Li5WO5 (C2/m)
functional: r²SCAN+U
E_f: -2.22 eV atom⁻¹

GaBN2 (Pm)
functional: DFT-r2SCAN
E_f: -0.84 eV atom⁻¹

AlGaNb2O8 (Cm)
functional: DFT-PBEsol
E_f: -2.70 eV atom⁻¹

BaYbFe4O7 (P21)
functional: r²SCAN+U
E_f: -2.16 eV atom⁻¹

MgAgIn2 (R-3m)
functional: DFT-r2SCAN
E_f: -0.06 eV atom⁻¹

Ba4PbC3 (C2/m)
functional: DFT-r2SCAN
E_f: -0.35 eV atom⁻¹

Cs4Au2HCl (P2/m)
functional: DFT-PBEsol
E_f: -0.60 eV atom⁻¹

BaLaAl2Ge2 (P-3m1)
functional: DFT-r2SCAN
E_f: -0.66 eV atom⁻¹

Cu3ZnO4 (P-43n)
functional: DFT-r2SCAN
E_f: -0.93 eV atom⁻¹

CaNi4O8 (R-3m)
functional: r²SCAN+U
E_f: -1.27 eV atom⁻¹

CuBe2GaSe4 (I-4)
functional: DFT-r2SCAN
E_f: -0.74 eV atom⁻¹

Hf3Ti3GaSb2 (P-62m)
functional: DFT-r2SCAN
E_f: -0.61 eV atom⁻¹

Sc3Al5 (Cmcm)
functional: DFT-r2SCAN
E_f: -0.46 eV atom⁻¹

FeB-type LaSi (Pnma)
functional: r²SCAN+D3
E_f: -0.82 eV atom⁻¹
lab value: formation enthalpy = -130 kJ/mol (298 K)

LaPt2Au (P4/mmm)
functional: RPA@r²SCAN
E_f: -0.72 eV atom⁻¹

NaSi3As3 (Pbam)
functional: DFT-r2SCAN
E_f: -0.27 eV atom⁻¹

Sc5In2Al (I4/mmm)
functional: DFT-r2SCAN
E_f: -0.39 eV atom⁻¹

NiPtZn6 (Fmmm)
functional: DFT-r2SCAN
E_f: -0.24 eV atom⁻¹

MgYCuAsP (Cm)
functional: DFT-HSE06
E_f: -1.04 eV atom⁻¹

RbSrBO3 (P63/mmc)
functional: DFT-r2SCAN
E_f: -2.69 eV atom⁻¹

AgAlGaS3Br (Cm), 1/1 superlattice
functional: DFT-HSE06
E_f: -0.88 eV atom⁻¹

Zr5MnFe4 (P4/mmm)
functional: DFT-r2SCAN
E_f: -0.02 eV atom⁻¹

NdPdGa6 (P4/mmm)
functional: optPBE-vdW
E_f: -0.47 eV atom⁻¹

Y3Sc3In2N8 (P2/m)
functional: PET-OMAD-S+D3(BJ) (machine-learned potential)
E_f: -1.53 eV atom⁻¹

Sc2GeSe4 (C2/m)
functional: DFT-HSE06
E_f: -1.41 eV atom⁻¹

Hf2Se4Br3Cl (P1)
functional: r²SCAN+D3(BJ)
E_f: -1.39 eV atom⁻¹

Ba3CaFe2O9 (P63/mmc)
functional: r²SCAN+U
E_f: -2.37 eV atom⁻¹

Co6SiP2 (I4/mmm)
functional: r²SCAN+rVV10
E_f: -0.32 eV atom⁻¹

CuCrO2 (R-3m)
functional: DFT-r2SCAN
E_f: -1.77 eV atom⁻¹
lab value: formation enthalpy = -670.8 kJ/mol (delafossite 3R, powder, 298 K, third-law analysis of literature emf data with measured heat capacity)

FrRbAg2Po2 (P-3m1)
functional: r²SCAN+rVV10
E_f: -0.59 eV atom⁻¹

C6H5IN2 (P-1)
functional: PET-MAD-S 1.6+D3(BJ) (machine-learned potential)
E_f: -0.02 eV atom⁻¹

Sb9Se4S2 (P-1)
functional: DFT-PBEsol
E_f: -0.12 eV atom⁻¹